GGA-PBE predicts that monoclinic Si4TiW2Zr (#6) ((001)-plane biaxial strain: +0.75%) has a cell volume per atom of 15.3 Å3/atom.
r²SCAN gives tetragonal CuGaGeS4 (#82) a cell volume per atom of 20.1 Å3/atom.
Experimentally, BiCdISe2 (C2/m) has a volume of 29.18 Å³/atom (293 K, diffraction). vdW-DF3-opt2 gives monoclinic BiCdISe2 (#12) a cell volume per atom of 29.1 Å3/atom.
r²SCAN+rVV10 predicts that K2CaSc2S5 (Cm) has a cell volume per atom of 22.4 Å3/atom.
r²SCAN gives Co3MnN4 (I-42m) a cell volume per atom of 9.9 Å3/atom.
When Ca2PI (R-3m) is measured, the volume is 29.75 Å³/atom (diffraction). BLYP+D3(BJ) gives Ca2PI (R-3m) a cell volume per atom of 28.1 Å3/atom.
r²SCAN gives orthorhombic Al3Ce2Sn3 (#47) a cell volume per atom of 23.4 Å3/atom.
When Nb3Ga (Pm-3n) is measured, the volume is 17.21 Å³/atom (diffraction). PET-OMAD-S (machine-learned potential) gives A15 Nb3Ga (Pm-3n) a cell volume per atom of 16.8 Å3/atom.
BLYP predicts that hexagonal AlBTi2 (#194) has a cell volume per atom of 15.8 Å3/atom.
GGA-PBE predicts that La2YSe3Cl3 (P-62m) has a cell volume per atom of 24.4 Å3/atom.
GGA-PBE predicts that orthorhombic HfO3Yb (#62) has a cell volume per atom of 13.0 Å3/atom.
r²SCAN predicts that hexagonal B2Li7 (#187) has a cell volume per atom of 16.5 Å3/atom.
r²SCAN predicts that NaLi2Zn3P3 (R3m) has a cell volume per atom of 17.4 Å3/atom.
In experiments on Cu4LaP3 (P4/nmm), the volume is 15.40 Å³/atom (90 K, diffraction). r²SCAN predicts that tetragonal Cu4LaP3 (#129) has a cell volume per atom of 15.4 Å3/atom.
r²SCAN predicts that Li2C3Se (R32) has a cell volume per atom of 14.6 Å3/atom.
As measured, CaF4Zn (I41/a) has a volume of 13.00 Å³/atom (diffraction). r²SCAN predicts that tetragonal CaF4Zn (#140) has a cell volume per atom of 12.5 Å3/atom.